[PET-OMAD-S (machine-learned potential)] hexagonal HfV2NbN4 (P-6m2) (remark: without LO-TO splitting): top zone-centre optical mode = 697 cm⁻¹
[PET-MAD-S 1.6 (machine-learned potential)] hexagonal Hg2SSe (P63mc) (remark: without LO-TO splitting): top zone-centre optical mode = 246 cm⁻¹
[PET-OMAD-S (machine-learned potential)] tetragonal Ga2PAs (P-4m2) (remark: without LO-TO splitting): top zone-centre optical mode = 351 cm⁻¹
[PET-MAD-S 1.6 (machine-learned potential)] trigonal ZrNbCN (P3m1) (remark: without LO-TO splitting): top zone-centre optical mode = 690 cm⁻¹
[DFT-PBEsol] fluorite-type niobium dihydride, -2.4% strain applied along the [001] axis (remark: without LO-TO splitting): top zone-centre optical mode = 1309 cm⁻¹
[DFT-r2SCAN] tetragonal KNa2Ag2Cl5 (I4/mmm) (remark: without LO-TO splitting): top zone-centre optical mode = 258 cm⁻¹
[DFT-PBEsol] B2 PdCu, +2% strain applied along the [110] axis (remark: without LO-TO splitting): top zone-centre optical mode = 229 cm⁻¹
[PET-OMat-S (machine-learned potential)] monoclinic Sn2Si3CGe4 (Cm) (remark: without LO-TO splitting): top zone-centre optical mode = 666 cm⁻¹
[DFT-PBEsol] wurtzite CdS (P63mc), at 1.5 GPa (remark: without LO-TO splitting): top zone-centre optical mode = 307 cm⁻¹; vs experiment: CdS (F-43m): highest zone-centre phonon 246 cm⁻¹ (film, 4.1 nm, 100 K, in situ resonant Raman)
[PBE+D3(BJ)] white tin (tin) (remark: without LO-TO splitting): top zone-centre optical mode = 128 cm⁻¹; vs experiment: highest zone-centre phonon 125.1 cm⁻¹ (beta-Sn, body-centred tetragonal, 300 K, Raman scattering)
[r2SCAN+rVV10] rhombohedral Ge2TeI2 (R3m) (remark: without LO-TO splitting): top zone-centre optical mode = 186 cm⁻¹
[PET-OMAD-S (machine-learned potential)] rutile magnesium fluoride (P42/mnm), at 6 gigapascals (remark: without LO-TO splitting): top zone-centre optical mode = 543 cm⁻¹; vs experiment: MgF2 (rutile, P42/mnm) at ambient pressure: highest zone-centre phonon 511.2 cm⁻¹ (single crystal, 300 K, Raman spectroscopy)
[DFT-r2SCAN] Ca5Al2Sb6 (Pbam) (remark: without LO-TO splitting): top zone-centre optical mode = 312 cm⁻¹
[PET-OMAD-S (machine-learned potential)] cubic ZrPtGe (F-43m) (remark: without LO-TO splitting): top zone-centre optical mode = 211 cm⁻¹
[DFT-PBEsol] cubic barium fluoride, +3% strain applied along the [110] axis (remark: without LO-TO splitting): top zone-centre optical mode = 245 cm⁻¹; vs experiment: unstrained BaF2 (fluorite, Fm-3m): highest zone-centre phonon 240.9 cm⁻¹ (single crystal, 300 K, Raman spectroscopy)
[PET-MAD-S 1.6 (machine-learned potential)] D022 niobium trialuminide, -1% strain applied along the [110] axis (remark: without LO-TO splitting): top zone-centre optical mode = 366 cm⁻¹